Within r2SCAN+U+rVV10, Cl3Cs2FV in Immm is found to have a distance to the convex hull of 62 meV/atom and a crystal density of 3.84 g/cm^3.
Within r2SCAN+rVV10, In2SbAs in I-42d is found to have a computed direct band gap of 0.06 eV and a computed band-gap energy (incl. SOC) of 0.00 eV. In the lab, InAs0.50Sb0.50 (alloy, zinc blende, F-43m) shows a band gap of 0.11 eV (film, 5 K, magneto-infrared transmission).